DFT results

Task: estimate the rev-vdW-DF2 result for CdNiO₄ (Amm2).
Answer: magnetic moment per atom 0.04 μB per atom

As measured, BN (hexagonal (h-BN), P63/mmc) has a smallest direct gap of 6.45 eV (film, doped, 300 K, photocurrent excitation spectroscopy).
Q: What does GW (G0W0@PBEsol) give for BN (Fmm2)?
A: The calculated lowest direct bandgap is 6.228 eV.

Task: estimate the r2SCAN+rVV10 result for Bi₂Ru (Pnnm).
Answer: volumetric mass density 12.11 g/cc, energy relative to the most stable decomposition products 64 meV per atom and atomisation energy per atom 3.87 eV/atom

Q: What does r2SCAN, from the Fermi surface give for HMn₂Rh (I4̄m2)?
A: The mean intraband plasma frequency is 2.59 eV.

Task: estimate the r2SCAN+rVV10 result for PbCdTe2 (P212121).
Answer: shear modulus 15.5 GPa and modulus of elasticity in tension 40.2 GPa

Q: What does r2SCAN+rVV10 give for β-K₂Te₂?
A: The ΔEf is -1.00 eV/atom.

Task: estimate the r2SCAN result for Au₃V (Pm3̄m).
Answer: volumetric mass density 15.59 g/cc, atomisation energy per atom 3.74 eV/atom and DOS(EF) 0.67 per eV per atom

Task: estimate the r2SCAN+rVV10 result for Ca4BiTe2I (Cmmm).
Answer: calculated VBM–CBM gap 1.19 eV

Task: estimate the r2SCAN result for C₂MoY (Pnma).
Answer: volumetric mass density 6.66 g/cc, energy relative to the most stable decomposition products 29 meV per atom, atomisation energy per atom 6.61 eV/atom and DOS(EF) 0.33 per eV per atom

Q: What does LDA give for Al₂AsBP₂ (I4̄m2)?
A: The harmonic mean of the directional hole effective masses is 0.293 mₑ, the G_VRH is 56.24 GPa, the Young's modulus E in the Hill approximation is 142.3 GPa, the elastic modulus C11 is 184.6 GPa and the elastic modulus C12 is 36.55 GPa.

Task: estimate the r2SCAN result for FeMnTi (Cmcm).
Answer: volumetric mass density 6.53 g/cc, atomisation energy per atom 4.32 eV/atom and DOS(EF) 0.58 per eV per atom

Task: estimate the PBEsol result for ordered Sn₀.₇₅Si₀.₂₅ (I4̄2d).
Answer: mean atomic volume 24.0 Å³ per atom

Q: What does LDA give for α-CaF₂ (at 20 GPa)?
A: The harmonic mean of the directional hole effective masses is 1.550 mₑ.

Q: What does r2SCAN give for CaH₆MgRh (F4̄3m)?
A: The volumetric mass density is 2.99 g/cc, the atomisation energy per atom is 2.95 eV/atom and the DOS(EF) is 0.141 per eV per atom.

Task: estimate the r2SCAN+rVV10, for the best-conducting or the mean polarisation result for Bi₂CZr₂ (P3̄m1).
Answer: lowest plasmon energy (best-conducting or mean polarization) 16.25 eV

When unstrained O3PbTi (perovskite, P4mm) is measured, the static permittivity is 200 (approximate value).
Task: estimate the PBEsol result for tetragonal O₃PbTi (+3.6% biaxial strain in the (100) plane, other dimensions held).
Answer: total (electronic + ionic) dielectric constant 96.0

Task: estimate the r2SCAN+rVV10 result for ClGdMoO₄ (C2/m).
Answer: calculated VBM–CBM gap 3.04 eV

Task: estimate the PET-OMAD-S (machine-learned potential) result for C₂HfNb (P4/mmm).
Answer: G_VRH 159.9 GPa, Young's modulus E in the Hill approximation 396.5 GPa, highest Gamma-point phonon wavenumber of the calculated cell 603.6 cm-1, E_mix (ref. HfC and NbC, both Fm3̄m) -29.43 meV per atom, νH 0.240 and longitudinal sound speed in the polycrystalline material 6.639 km/s

Q: What does PBEsol give for NaBa2O (Cmme)?
A: The volumetric mass density is 3.07 g/cc and the DOS(EF) is 0.51 per eV per atom.

Experiment gives AlN (P63mc) a volume of 10.43 Å³/atom (diffraction).
Q: What does PET-OMAD-S (machine-learned potential) give for wurtzite AlN (P6₃mc)?
A: The mean atomic volume is 10.5 Å³ per atom.

Q: What does r2SCAN+rVV10 give for LiPoTl (Pnma)?
A: The B0 is 25 GPa.

Q: What does r2SCAN give for CaGeMn (Amm2)?
A: The volumetric mass density is 4.40 g/cc, the energy relative to the most stable decomposition products is 58 meV per atom and the atomisation energy per atom is 3.63 eV/atom.

Q: What does G0W0 with spin-orbit coupling give for KCaI3 (R3c)?
A: The calculated VBM–CBM gap is 6.27 eV.

Task: estimate the MACE-MPA-0 (machine-learned potential) result for NTiW (P3m1).
Answer: B0 193 GPa